Calculated properties

La2Pd3Si5 [Ibam] by r²SCAN -> closest Pd–Si contact distance 2.47 Å, closest La–Si contact distance 3.14 Å
NH4InI3 [Pmm2] by r2SCAN+rVV10 -> ρλ product along the least favorable axis 75.1 ×10⁻¹⁶ Ω m²
LaMgZn2 [Amm2] by optPBE-vdW -> mean atomic volume 24 A^3/atom
Y2In5Ge [Pmmm] by r²SCAN -> formation energy from the elements -0.5 eV/atom
SrYNi2In4 [Amm2] by r²SCAN -> ρλ product along the least favorable axis 21.7 ×10⁻¹⁶ Ω m²
Fe7Al4Ge6 [Im-3m] by r²SCAN -> CIELAB lightness L* 79, CIELAB red-green coordinate a* -3, CIE 1976 b* coordinate 4, C*_ab 5
CuPt-ordered In2AsP [R3m], mobile electrons by HSE06 + spin-orbit coupling -> absolute Seebeck coefficient S(T = 300 K) at doping level N = 1e+18 cm⁻³ -144 uV/K, absolute Seebeck coefficient S(T = 300 K) at doping level N = 1e+19 cm⁻³ -44 uV/K
Ag3TaO4 [C2/c] by r2SCAN shifted to the HSE06 gap -> refractive index in the long-wavelength limit 2.20, electronic contribution to the dielectric constant 4.84, n at 589 nm 2.33, optical anisotropy Δn in the long-wavelength limit 0.078, Δn(589 nm) 0.155, energy at which direct absorption first reaches 1 per micrometre 2.56 eV
MgGaAlO4 [P4122] by r²SCAN -> r2SCAN gap without SOC 4.89 eV
CoO2 (cobalt dioxide) [C2/m] by r2SCAN+U -> conduction-band density-of-states effective mass 15 m₀, N_C (300 K) 1.4e+21 per cm³, spacing of the two lowest conduction bands in the spin channel of the CBM 0.01 eV, hole effective mass 5.3 m₀, hole DOS mass m_dh 11 m₀, valence-band effective DOS at 300 K 8.9e+20 per cm³
ScIr3B4 [P63/m], mobile electrons by HSE06 + spin-orbit coupling -> absolute Seebeck coefficient S(T = 600 K) at doping level N = 1e+18 cm⁻³ 38 uV/K, absolute Seebeck coefficient S(T = 600 K) at doping level N = 1e+19 cm⁻³ 38 uV/K, absolute Seebeck coefficient S(T = 600 K) at doping level N = 1e+20 cm⁻³ 36 uV/K, absolute Seebeck coefficient S(T = 600 K) at doping level N = 1e+21 cm⁻³ -29 uV/K
FeAlB [Cmcm] by r²SCAN -> density ρ 5.16 g/cm³, decomposition energy ΔE_d (compound minus competing phases) 95 meV atom⁻¹, cohesion energy 5.00 eV/atom, DOS at the Fermi level 0.23 per eV per atom
Ba2LaAg5Se6 [C2/m] by HSE -> calculated smallest direct gap 2.13 eV, bandgap calculated with spin–orbit coupling (SOC) 1.94 eV
CaF2 (calcium fluoride) [Fm-3m], +1.5% uniaxial strain along [110] by PET-OMat-S (machine-learned potential) -> mean atomic volume 14 A^3/atom; vs observed: unstrained CaF2 (Fm-3m): volume 13.59 Å³/atom (298 K, diffraction)
CrRh2 [Cmcm] by r²SCAN -> 3d-projected local density of states at the Fermi level per eV per chromium atom 0.72, 4d-projected local density of states at the Fermi level per eV per rhodium atom 0.82
Cd2Hg3SSeTe3 [Cm] by Stillinger-Weber (force field) -> Hill shear modulus 19.64 GPa, E_VRH 51.84 GPa, maximum zone-centre vibrational frequency of the computational cell 334.1 cm^-1, E_mix (ref. Cd5SSeTe3 and Hg5SSeTe3, both Cm) -6.567 meV atom⁻¹, VRH Poisson's ratio 0.320, polycrystalline P-wave velocity 3.218 km/s